DFT results

r2SCAN meta-GGA run on Al5Co4Fe4Si3 (P-43m, #215), spin-orbit: if heavy finished: phonon-limited resistivity at 300 K along the best direction in r2SCAN, with any correction for spin-orbit coupling = 2.58 μΩ cm, ratio of the highest to the lowest resistivity by direction in r2SCAN, with any correction for spin-orbit coupling = 1.00, phonon-limited resistivity at 77 K by Ziman's formula in r2SCAN, with any correction for spin-orbit coupling = 0.16 μΩ cm, rise of the phonon-limited resistivity with temperature at 300 K in r2SCAN, with any correction for spin-orbit coupling = 0.457 % per K, Drude lifetime of the electrons at 300 K in r2SCAN, with any correction for spin-orbit coupling = 135.3 fs, plasma energy in r2SCAN, with any correction for spin-orbit coupling = 3.75 eV
PBEsol+U run on Pd2OF3 (Pm) finished: static dielectric constant = 12.6
HSE06 hybrid DFT run on F3KOSn (Pnma, #62) finished: theoretical band gap = 4.76 eV
r²SCAN+rVV10 run on AsHNaRb (P3m1, #156) finished: hole mass (in the ab plane) = 1.3 m_e, hole mass (along c) = 2.9 m_e
r2SCAN meta-GGA run on paracostibite CoSSb finished: volume = 16.8 Å³/atom [experiment: volume = 16.90 Å³/atom (diffraction)]
r2SCAN meta-GGA run on NdPdSb (P6_3/mmc, #194), (10-12) surface finished: work function = 3.45 eV
r²SCAN+U run on Am3MnNaO12Ti3 (P1, #1) finished: sizes of spin moments (with spin-orbit coupling, Mn) = 4.05 μB, sizes of spin moments (with spin-orbit coupling, Am) = 5.19 μB
r2SCAN meta-GGA run on MgRhZn (Amm2, #38) finished: density of states within about 0.2 eV of the Fermi level = 0.244 states/eV per atom
HSE06 hybrid DFT run on Na3Ba(NO3)4 (R32) finished: theoretical band gap = 0.00 eV
r2SCAN meta-GGA run on Ga8In3Zn3 (Immm, #71) finished: states at the Fermi level = 0.35 per eV per atom
HSE06 hybrid DFT run on H4PtSr2 (I4/mmm, #139), -2% (001) biaxial strain finished: lowest optical phonon at the zone centre (negative if imaginary) = 86.22 cm⁻¹
r²SCAN+rVV10 run on P4mm PbTiO3(100) on R3m BaTiO3(11-20) finished: work of separation = 1.28 J/m², shortest distance across = 1.90 Å, interface dipole = 0.516 eV
r²SCAN+rVV10 run on GeK2MnTe4 (I-42m, #121) finished: distance to the next valence band of its spin = 0.01 eV
r2SCAN meta-GGA run on B2NbNi (Pnma, #62) finished: states at the Fermi level per eV per atom of its element (Nb 4d) = 0.65, states at the Fermi level per eV per atom of its element (Ni 3d) = 0.75, states at the Fermi level per eV per atom of its element (B 2p) = 0.12
r2SCAN meta-GGA run on YSc2S2 (R-3m) finished: formation energy = -1.72 eV/atom
r2SCAN meta-GGA run on CuTa3 (Cmmm, #65) finished: bulk modulus = 192 GPa